Computed values

crystal, space group, functional, result, expt.
orthorhombic perovskite SnSrO₃, "Pnma, orthorhombic", Boltzmann equation in r2SCAN, "share of the lattice thermal conductivity that is tunnelling between modes at 300 K by the Boltzmann equation in r2SCAN 9.37 %; ratio of the best direction's lattice thermal conductivity to the worst's at 300 K by the Boltzmann equation in r2SCAN 1.04; lattice thermal conductivity in its worst direction at 300 K by the Boltzmann equation in r2SCAN 4.84 W/(m K); mean width of the phonons, as a share of their frequency, at 300 K by the Boltzmann equation in r2SCAN 2.64 %; mean lattice thermal conductivity in r2SCAN at 300 K 4.96 W/(m K)", "thermal conductivity 4.5 W/(m K) (polycrystal, 295 K)"
PrSr₂SbO₆, "P2₁/c, monoclinic", Boltzmann equation in r2SCAN, "share of the lattice thermal conductivity that is tunnelling between modes at 300 K by the Boltzmann equation in r2SCAN 16.81 %; ratio of the best direction's lattice thermal conductivity to the worst's at 300 K by the Boltzmann equation in r2SCAN 1.21; lattice thermal conductivity in its worst direction at 300 K by the Boltzmann equation in r2SCAN 2.29 W/(m K); mean width of the phonons, as a share of their frequency, at 300 K by the Boltzmann equation in r2SCAN 3.19 %; mean lattice thermal conductivity in r2SCAN at 300 K 2.48 W/(m K)", -
GaHg₂CuSe₄, "I4̄2m, tetragonal", Boltzmann equation in r2SCAN+rVV10, "share of the lattice thermal conductivity that is tunnelling between modes at 300 K by the Boltzmann equation in r2SCAN 12.00 %; mean width of the phonons, as a share of their frequency, at 300 K by the Boltzmann equation in r2SCAN 5.20 %", -